Experimental results

- Sr2Ge (Pnma, Z = 4, diffraction): volume of the unit cell (experimental) 405 Å³
- U3H2OF12 (Cm, 72 atoms per cell, 100 K, diffraction): volume of the unit cell (experimental) 958.9 Å³